Calculations on CaZnO2 in I4_1/amd with SevenNet-0 (machine-learned potential) yield a C44 of 40.04 GPa, a Poisson's ratio (Voigt–Reuss–Hill average) of 0.321, a v_L (polycrystal) of 6.243 km/s, an aggregate shear-wave velocity V_S of 3.202 km/s and a θ_D from the mean sound velocity of 464.5 K.

With DFT (PBEsol), we obtain for Li2AuIn in F-43m a C44 of 44.44 GPa and a Poisson's ratio (Voigt–Reuss–Hill average) of 0.341.

With DFT (PBE), we obtain for B2 PdBe in Pm-3m a C44 of 78.43 GPa, a Poisson's ratio (Voigt–Reuss–Hill average) of 0.335, a v_L (polycrystal) of 5.574 km/s, an aggregate shear-wave velocity V_S of 2.775 km/s and a θ_D from the mean sound velocity of 412.7 K.

With PET-OMAD-S (machine-learned potential), we obtain for RuCoSi2 in P4/mmm a C44 of 94.28 GPa, a Poisson's ratio (Voigt–Reuss–Hill average) of 0.321, a v_L (polycrystal) of 6.863 km/s, an aggregate shear-wave velocity V_S of 3.526 km/s and a θ_D from the mean sound velocity of 522.8 K.

With PET-OMat-S (machine-learned potential), we obtain for RuNiSi2 in P4/mmm a C44 of 71.74 GPa, a Poisson's ratio (Voigt–Reuss–Hill average) of 0.357, a v_L (polycrystal) of 6.300 km/s, an aggregate shear-wave velocity V_S of 2.971 km/s and a θ_D from the mean sound velocity of 434.6 K.

Calculations on ZnO in F-43m (at 6 GPa) with DFT (PBEsol) yield a C44 of 56.65 GPa, a Poisson's ratio (Voigt–Reuss–Hill average) of 0.409, a v_L (polycrystal) of 6.046 km/s, an aggregate shear-wave velocity V_S of 2.368 km/s and a θ_D from the mean sound velocity of 355.6 K. Experiment gives ZnO (P63mc) at ambient pressure a Poisson's ratio of 0.36 (polycrystal, 298 K), a longitudinal speed of sound of 5.96 km/s (Voigt-Reuss-Hill average of measured elastic constants) and a Debye temperature of 416 K. Experiment gives ZnO (zincite, P63mc) at ambient pressure a transverse speed of sound of 2.95 km/s.

With GFN1-xTB (tight binding), we obtain for hcp Ag in P6_3/mmc a C44 of 25.14 GPa, a Poisson's ratio (Voigt–Reuss–Hill average) of 0.394, a v_L (polycrystal) of 3.937 km/s, an aggregate shear-wave velocity V_S of 1.648 km/s and a θ_D from the mean sound velocity of 208.2 K. Experiment gives Ag (Fm-3m) a transverse speed of sound of 1.61 km/s (isotropic). Experiment gives Ag (fcc) a longitudinal speed of sound of 3650 m/s (mode not stated in source). Experiment gives Ag (fcc, Fm-3m) a Debye temperature of 225 K (bulk value). Experiment gives Ag (phase not stated) a Poisson's ratio of 0.37 (drawn, annealed).

With GFN1-xTB (tight binding), we obtain for InGaAlP3 in P3m1 a C44 of 29.62 GPa, a Poisson's ratio (Voigt–Reuss–Hill average) of 0.294, a H_V (empirical estimate) of 5.100 GPa, a v_L (polycrystal) of 5.644 km/s, an aggregate shear-wave velocity V_S of 3.050 km/s and a θ_D from the mean sound velocity of 355.3 K.

Calculations on corundum-type Ga2O3 (at p = 12 GPa) with PET-OMAD-S (machine-learned potential) yield a C44 of 98.80 GPa, a Poisson's ratio (Voigt–Reuss–Hill average) of 0.320, a v_L (polycrystal) of 7.807 km/s, an aggregate shear-wave velocity V_S of 4.020 km/s and a θ_D from the mean sound velocity of 638.7 K. Experiment gives Ga2O3 (C2/m) at ambient pressure a Debye temperature of 738 K. Experiment gives Ga2O3 (β, C2/m) at ambient pressure a Poisson's ratio of 0.295 (298 K, Voigt average of measured single-crystal stiffnesses).

Calculations on CsCl-type CaPd with DFT (PBE) yield a C44 of 26.64 GPa, a ħω_p (directional average) of 4.698 eV, a mean ρ_0 × λ over crystal directions of 16.72 10⁻¹⁶ Ω m², a Poisson's ratio (Voigt–Reuss–Hill average) of 0.332, a v_L (polycrystal) of 3.909 km/s and an aggregate shear-wave velocity V_S of 1.961 km/s.

With SevenNet-l3i5 (machine-learned potential), we obtain for Ti2RuAl in P4/mmm (lattice parameters set to Ti2RuCu values) a C44 of 34.09 GPa, a Poisson's ratio (Voigt–Reuss–Hill average) of 0.415, a v_L (polycrystal) of 5.881 km/s, an aggregate shear-wave velocity V_S of 2.244 km/s and a θ_D from the mean sound velocity of 308.7 K.

Calculations on WGeC2 in P3m1 with PET-OMAD-S (machine-learned potential) yield a C44 of 44.76 GPa, a Poisson's ratio (Voigt–Reuss–Hill average) of 0.347, a v_L (polycrystal) of 5.576 km/s, an aggregate shear-wave velocity V_S of 2.696 km/s and a θ_D from the mean sound velocity of 389.6 K.

Calculations on cubic BP with DFT (PBE) yield a C44 of 184.7 GPa, a Poisson's ratio (Voigt–Reuss–Hill average) of 0.124, a H_V (empirical estimate) of 24.49 GPa, a v_L (polycrystal) of 11.31 km/s, an aggregate shear-wave velocity V_S of 7.410 km/s and a θ_D from the mean sound velocity of 1063 K. Experimentally, it has a C44 of 160 GPa (zincblende, 298 K, Brillouin scattering), a Poisson's ratio of 0.19, a Knoop hardness of 3200 kgf/mm² (sphalerite) and a Debye temperature of 985 K.

With PET-OMAD-S (machine-learned potential), we obtain for LuAg2 in I4/mmm a C44 of 42.57 GPa and a Poisson's ratio (Voigt–Reuss–Hill average) of 0.328.

Calculations on β-AgBiSe2 with DFT (PBEsol) yield a C44 of 24.18 GPa, a Poisson's ratio (Voigt–Reuss–Hill average) of 0.354, a v_L (polycrystal) of 3.454 km/s, an aggregate shear-wave velocity V_S of 1.640 km/s and a θ_D from the mean sound velocity of 191.1 K. In experiments on AgBiSe2 (alloy, Fm-3m), the longitudinal speed of sound is 2.889 km/s (ultrasonic measurement) and the transverse speed of sound is 1.459 km/s (ultrasonic measurement).

With AM05, we obtain for fcc K a C44 of 2.68 GPa, a ħω_p (directional average) of 4.149 eV, a mean ρ_0 × λ over crystal directions of 22.46 10⁻¹⁶ Ω m² and a Poisson's ratio (Voigt–Reuss–Hill average) of 0.340. In the lab, K (Im-3m) shows a plasma energy of 3.84 eV (300 K, extrapolated from infrared, Drude fit from infrared). In the lab, K (bcc, Im-3m) shows a Poisson's ratio of 0.35.

With vdW-DF2, we obtain for fcc Ir in Fm-3m a C44 of 186.3 GPa, a Poisson's ratio (Voigt–Reuss–Hill average) of 0.260, a v_L (polycrystal) of 4.778 km/s, an aggregate shear-wave velocity V_S of 2.721 km/s and a θ_D from the mean sound velocity of 358.9 K. As measured, it has a C44 of 262 GPa (fcc), a Poisson's ratio of 0.26, a longitudinal speed of sound of 5.38 km/s (298 K), a transverse speed of sound of 3050 m/s, or 3.05 km/s (fcc) and a Debye temperature of 430 K (moderate-temperature value).

Calculations on rock-salt TaC in Fm-3m with DFT (PBEsol) yield a C44 of 182.1 GPa, a Poisson's ratio (Voigt–Reuss–Hill average) of 0.230, a v_L (polycrystal) of 6.671 km/s, an aggregate shear-wave velocity V_S of 3.950 km/s and a θ_D from the mean sound velocity of 586.9 K. In the lab, TaC (Fm-3m) shows a C44 of 190 GPa (B1, single crystal, neutron data), a Poisson's ratio of 0.24 (face centered cubic) and a Debye temperature of 573 K (from elastic constants, per gram-atom of alloy).

Calculations on AlB2-type ScB2 in P6/mmm with PET-OMAD-S (machine-learned potential) yield a C44 of 169.7 GPa, an ω_max(Γ) of the simulation cell of 766.5 cm^-1, a Poisson's ratio (Voigt–Reuss–Hill average) of 0.120, a v_L (polycrystal) of 10.58 km/s, an aggregate shear-wave velocity V_S of 6.951 km/s and a θ_D from the mean sound velocity of 1058 K. Experiment gives it a Debye temperature of 790 K (calorimetric).

With PET-OMat-S (machine-learned potential), we obtain for VNbC2 in P-6m2 a C44 of 99.98 GPa, a Poisson's ratio (Voigt–Reuss–Hill average) of 0.335, a v_L (polycrystal) of 7.872 km/s, an aggregate shear-wave velocity V_S of 3.918 km/s and a θ_D from the mean sound velocity of 603.7 K.

Calculations on AgNiAl3 in P3m1 with PET-OMat-S (machine-learned potential) yield a C44 of 61.30 GPa, a Poisson's ratio (Voigt–Reuss–Hill average) of 0.256, a v_L (polycrystal) of 6.067 km/s, an aggregate shear-wave velocity V_S of 3.474 km/s and a θ_D from the mean sound velocity of 459.1 K.

Calculations on WSiC2 in P3m1 with PET-MAD-S 1.6 (machine-learned potential) yield a C44 of 37.71 GPa, a Poisson's ratio (Voigt–Reuss–Hill average) of 0.354, a v_L (polycrystal) of 6.290 km/s, an aggregate shear-wave velocity V_S of 2.986 km/s and a θ_D from the mean sound velocity of 444.2 K.

Calculations on rutile TiO2 with RPBE yield a C44 of 110.5 GPa, a Poisson's ratio (Voigt–Reuss–Hill average) of 0.264, a v_L (polycrystal) of 9.036 km/s, an aggregate shear-wave velocity V_S of 5.116 km/s and a θ_D from the mean sound velocity of 763.0 K. Experiment gives it a C44 of 125 GPa (rutile, single crystal, 293 K), a Poisson's ratio of 0.27 (rutile, ceramic, fully dense), a longitudinal speed of sound of 9.27 km/s (rutile, polycrystal), a transverse speed of sound of 5.15 km/s (rutile, polycrystal) and a Debye temperature of 760 K (rutile).

Calculations on tetragonal GeO2 with PET-OMAD-S (machine-learned potential) yield a C44 of 145.7 GPa, a Poisson's ratio (Voigt–Reuss–Hill average) of 0.263, a v_L (polycrystal) of 8.050 km/s, an aggregate shear-wave velocity V_S of 4.563 km/s and a θ_D from the mean sound velocity of 715.2 K. As measured, it has a C44 of 161.5 GPa (single crystal, ultrasonics), a Poisson's ratio of 0.26 (tetragonal, isotropic average), a longitudinal speed of sound of 8.56 km/s (rutile, 293 K, Hill average of single-crystal elastic constants, ultrasonic pulse), a transverse speed of sound of 4.9 km/s (rutile, 298 K) and a Debye temperature of 870 K (tetragonal).